Simulation summary

AuZnGe in F-43m, #216 / PBEsol with the coupling to phonons / linear specific heat coefficient: 3.12 mJ/(mol K²)
SnSi3 in P3m1, #156 / PET-OMAD-S (machine-learned potential) / mean atomic volume: 23.3 Å3/atom
TaNbGe in P3m1, #156 / r2SCAN / K0: 163 GPa
Mo in Im-3m, -1.6% biaxial strain in the (001) plane / r2SCAN / electron-phonon resistivity at 300 K: 5.1 micro-ohm cm; vs observed: unstrained Mo (Im-3m): resistivity 5.2 μΩ cm (293 K)
HgCl4 in I4/m / r2SCAN+rVV10 / mean atomic volume: 25.7 Å3/atom
hcp Re in P63/mmc, +2.4% biaxial strain in the (0001) plane / PET-MAD-S 1.6 (machine-learned potential) / lowest zone-center optical phonon frequency (negative if imaginary): 112.3 cm-1
Sn4CdS5 in I-4m2, #119 / SevenNet-0 (machine-learned potential) / lowest zone-center optical phonon frequency (negative if imaginary): -77.79 cm-1
CuAu-ordered GaAlN2 in P-4m2, #115, +0.8% biaxial strain parallel to (001) / GW (G0W0 from PBE) / calculated smallest direct gap: 4.268 eV
Ti2TaRe in F-43m, #216 / r2SCAN / E_form: -0.26 eV/atom
LuCr3Se6 in R-3, #148 / r2SCAN+rVV10 / calculated Eg (direct): 0.48 eV
fluorite-type LuH2 in Fm-3m, #225 / AM05 (remark: without LO-TO splitting) / highest-frequency Γ mode without LO–TO splitting: 1201 cm-1; vs observed: highest zone-centre phonon 1200 cm⁻¹ (powder, Raman spectroscopy)
RbSbSeS in Cc, #9 / r2SCAN+rVV10 / mean atomic volume: 33.5 Å3/atom